1. monoclinic YCuTeS (P21/c, No. 14), interstitial hydrogen: r2SCAN with HSE06 band edges ZPL (h⁺ capture at q = -1) 0.60 eV, relaxation energy for hole capture in charge state -1 0.25 eV, classical activation barrier to radiationless hole capture at a centre of charge -1 0.13 eV, peak emission energy Eem for hole capture at charge -1 (if radiative) 0.35 eV
2. WRh2Pt2 (C2/m): r2SCAN formation enthalpy -0.22 eV/atom
3. orthorhombic rubidium tetrachlorocuprate(II) (Cmce, No. 64): r2SCAN+rVV10 G 9.1 GPa, elastic modulus (E) 23.9 GPa, Poisson's coefficient ν 0.31, ρ 3.24 g cm⁻³, modulus of hydrostatic compression 20.9 GPa, universal elastic anisotropy index 1.9
4. trigonal ordered Hf0.5Zr1.5C (P-3m1, No. 164): r2SCAN plasma energy ħω_p 2.79 eV, r.m.s. Fermi speed 3.12 ×10⁵ m/s, resistivity–mean free path product (ρλ) 21.0 ×10⁻¹⁶ Ω m², ωp,min 2.03 eV, largest principal plasma frequency 3.10 eV, product of bulk resistivity and mean free path (ρ0λ) along the optimal axis 18.2 ×10⁻¹⁶ Ω m²
5. tetragonal BaTiPdAs2 (I-4m2, No. 119): r2SCAN minimum palladium–arsenic bond distance d_min 2.54 Å, minimum titanium–arsenic bond distance d_min 2.54 Å, minimum barium–arsenic bond distance d_min 3.48 Å
6. triclinic iron(III) vanadate (P-1, No. 2): r2SCAN+U bulk modulus B 157 GPa; vs experiment: FeVO4 (P2/c): bulk modulus 174 GPa (high-pressure powder XRD)
7. Y2BiSb (R-3m): r2SCAN+rVV10 Vzz at the Y nucleus 0.00 ×10²¹ V/m², Vzz at the Bi nucleus 0.54 ×10²¹ V/m², bismuth electric field gradient (EFG) asymmetry parameter 0.00, absolute value of eQV_zz/h at the bismuth nucleus 5.51 MHz, frequency of the uppermost Bi NQR line 0.918 MHz, Vzz at the Sb nucleus -0.39 ×10²¹ V/m²
8. Rb2InPuCl6 (P21/c): r2SCAN+rVV10 Pu-site μ_spin magnitude (incl. SOC) 4.53 μ_B, net spin moment with SOC 4.85 μB per formula unit
9. orthorhombic Mo2Co2Al (Immm, No. 71): r2SCAN DOS within ~0.2 eV of EF 0.966 states/eV per atom
10. Sm2MnCo3Si4 (P-4m2): r2SCAN (remark: 4f moments left out) maximum on-site magnetic moment 2.99 μ_B, volume magnetization μ0M 0.17 T, magnitude of the spin polarization at the Fermi level 13 %, energy of the lowest non-ferromagnetic order relative to the ferromagnetic state 7 meV per magnetic atom
11. orthorhombic NaLaGa4S8 (Fddd, No. 70), gallium-on-lanthanum antisite, 8b site (0.12, 0.12, 0.62), under growth conditions most favorable to the defect: r2SCAN with HSE06 band edges (remark: further charges may be stable) E_form at the VBM (q = +4) 0.09 eV, E_form at the VBM (q = +2) 0.59 eV, E_form at the VBM (q = 0) 2.40 eV, E_form at the VBM (q = -1) 4.16 eV, E_form at the VBM (q = -2) 5.97 eV
12. cubic Y3InN (Pm-3m, No. 221): MACE-MPA-0 (machine-learned potential) formation enthalpy -1.04 eV/atom
13. Mn2Ir2Co2GaSi (P-4m2), Ge substituting for Ga, 1 in 4: PBEsol DOS within ~0.4 eV of EF 0.396 states/eV per atom, electron spin polarization in an energy window around EF 74.85 %, cell spin magnetic moment 37.01 μ_B, highest spin magnetic moment among all atomic sites 3.290 μ_B
14. BaNiCrS3 (Cmcm): r2SCAN ρ 4.78 g cm⁻³
15. Fe2Co2AlB4 (Immm): r2SCAN formation enthalpy -0.28 eV/atom
16. Hf2Pd2AlBi (I-42d): r2SCAN shifted to the HSE06 gap ordinary refractive index at 589 nm 4.99, refractive index at 589 nm for light polarized along c 5.49
17. Bi3SbTe6 (R-3m): r2SCAN+rVV10 and r2SCAN mean polar LO phonon energy 15 meV
18. rhombohedral Na2Ta4O11 (R-3c, No. 167), tantalum interstitial: r2SCAN with HSE06 band edges (remark: further charges may be stable) trap level Et − Ev (+3/+5) 3.68 eV, trap depth Ec − Et (+3/+5) 1.33 eV, trap level Et − Ev (+1/+3) 4.10 eV, trap depth Ec − Et (+1/+3) 0.91 eV
19. Li2MgBr4 (Cmmm), Zn on Li's site, in the growth that favours it most: r2SCAN with HSE06 band edges E_form at the VBM (q = +1) -2.23 eV, E_form at the VBM (q = 0) 1.75 eV, E_form at the VBM (q = -1) 6.09 eV
20. glassy Sn0.51In0.49Ox: r2SCAN (remark: a learned potential made the glass) zero-frequency dielectric constant 15.084
21. NaNiIO6 (P312): r2SCAN ratio of bulk modulus to shear modulus 1.72, vl 5.18 km s⁻¹, transverse speed of sound 2.96 km s⁻¹, mean sound velocity vm 3.29 km s⁻¹, θD 426 K, minimum phonon thermal conductivity 1.2 W/mK
22. AgP2 (C2/m): r2SCAN interband transition threshold 1.13 eV, solar absorptance of an opaque sample 55 %, luminous transmittance of a 10 nm thick film 22 %, width of the energy range where the principal components of Re ε differ in sign 0.00 eV, mean imaginary part of the interband dielectric function from 800 to 2500 nm 1.8
23. trigonal Mn4Ta2O9 (P-3c1, No. 165): Boltzmann equation in the hybrid HSE06 relative coherence contribution to the lattice thermal conductivity at 300 K (BTE, HSE06) 14.85 %, mean fractional phonon linewidth ⟨Γ/ω⟩ at T = 300 K from HSE06 3.4 %
24. PbO2 (P21/m): r2SCAN+rVV10 calculated minimum direct band gap 1.35 eV, calculated E_gap with SO coupling 1.33 eV; vs experiment: PbO2 (β, P42/mnm): optical gap 1.7 eV
25. rhombohedral InGa2B2P5 (11-20) (R3m, No. 160), 3.6 Å thin film: r2SCAN+D3(BJ)-ATM surface energy per unit area 0.51 J/m^2
26. tetragonal Na2RbPS4 (I-42m, No. 121): r2SCAN lowest zone-center optical phonon frequency (negative if imaginary) 59.99 cm⁻¹, direction-averaged optical dielectric constant 3.369, long-wavelength index of refraction (isotropic average) 1.835, birefringence Δn (ne − no) 0.010
27. cubic LaCuO3 (Pm-3m, No. 221), P = 16 GPa: vdW-DF3-opt2 volume per atom 10.6 A^3/atom; vs experiment: LaCuO3 (P4/mmm) at ambient pressure: volume 11.59 Å³/atom (diffraction)
28. trigonal LaAl2Si2 (P-3m1, No. 164), +3% (0001) biaxial strain: r2SCAN+rVV10 volume per atom 22.4 A^3/atom
29. tetragonal Sc6NiRh (I4/mmm, No. 139): r2SCAN total magnetic moment per atom 0.50 μB per atom
30. rhombohedral ordered Ga0.8Al0.2Sb (R3m, No. 160), antimony-on-gallium antisite, 3a position with (x, y, z) = (0, 0, 0): HSE06 (remark: further charges may be stable) trap level Et − Ev (+1/+2) 0.40 eV, trap depth Ec − Et (+1/+2) 0.56 eV, trap level Et − Ev (0/+1) 0.95 eV, trap depth Ec − Et (0/+1) 0.02 eV
31. triclinic C13H15NO (P-1, No. 2): r2SCAN+rVV10 formation enthalpy -0.16 eV/atom
32. monoclinic Ag2CdSnSeS3 (Cm, No. 8), platinum substituting for silver: r2SCAN+rVV10, against HSE06's band edges donor transition level below the conduction band minimum 0.54 eV, EA − EV 1.07 eV, deepest defect level measured from the nearest band edge 0.54 eV, photon energy ħω_max at the maximum of the defect emission band 0.36 eV, classical capture barrier 0.15 eV